Simulation summary

## MnAu3Ga [Cmcm, #63]
DFT-r2SCAN results
largest sphere-integrated spin magnetisation: 4.19 μ_B

## HfCo2Ir [P4/mmm]
DFT-r2SCAN results
largest sphere-integrated spin magnetisation: 1.51 μ_B
energy of the lowest competing magnetic order relative to the lowest altermagnetic order: -96 meV per magnetic atom

## Hf5Mn4Fe [P4/mmm, #123]
DFT-r2SCAN results
largest sphere-integrated spin magnetisation: 3.00 μ_B

## Cr2As3 [C2/m]
DFT-r2SCAN results
largest sphere-integrated spin magnetisation: 2.68 μ_B

## Rb2AmCl6 [I4/m, #87]
r²SCAN+rVV10 results
largest sphere-integrated spin magnetisation: 5.07 μ_B

## alpha-MoCl3
r²SCAN+U+rVV10 results
largest sphere-integrated spin magnetisation: 2.13 μ_B

## Ba4LaCrTi4O15 [Cmmm, #65]
r²SCAN+U results
largest sphere-integrated spin magnetisation: 2.37 μ_B

## HfNiPt6 [P4/mmm]
DFT-r2SCAN results
largest sphere-integrated spin magnetisation: 1.14 μ_B

## Y3Fe [Pnma, #62]
DFT-r2SCAN results
largest sphere-integrated spin magnetisation: 2.44 μ_B
energy of the lowest competing magnetic order relative to the lowest altermagnetic order: -32 meV per magnetic atom

## SrAm2Ti2O7 [I4/mmm]
r²SCAN+U results
largest sphere-integrated spin magnetisation: 5.88 μ_B

## CrVO4-type FeVO4
r²SCAN+U results
largest sphere-integrated spin magnetisation: 3.99 μ_B
energy of the lowest competing magnetic order relative to the lowest altermagnetic order: -2.8 meV per magnetic atom
experiment: FeVO4 (P-1): ordered moment = 4.51 μB (for Fe, the largest of three sites, along the ellipse's major axis, at 2 K, by neutron diffraction)

## CeGdH2Cl4 [P-6m2, #187]
r²SCAN+rVV10 results
largest sphere-integrated spin magnetisation: 6.86 μ_B

## Sc3Mg2 [P4/mmm, #123]
DFT-r2SCAN results
largest sphere-integrated spin magnetisation: 0.43 μ_B

## beta-NiC2O4
r²SCAN+U results
largest sphere-integrated spin magnetisation: 1.70 μ_B
energy of the lowest competing magnetic order relative to the lowest altermagnetic order: -10 meV per magnetic atom

## Cr5Ge3 [I4/mcm]
DFT-r2SCAN results
largest sphere-integrated spin magnetisation: 3.04 μ_B
mean spin splitting ⟨ΔEs⟩ of the filled bands (topmost 1 eV): 0.020 eV
splitting between spin-up and spin-down bands averaged over the bottom 1 eV of empty states: 0.017 eV
maximal spin polarization P of the charge current: 0.0 %

## Ti3Pd2In3 [Immm]
DFT-r2SCAN results
largest sphere-integrated spin magnetisation: 1.11 μ_B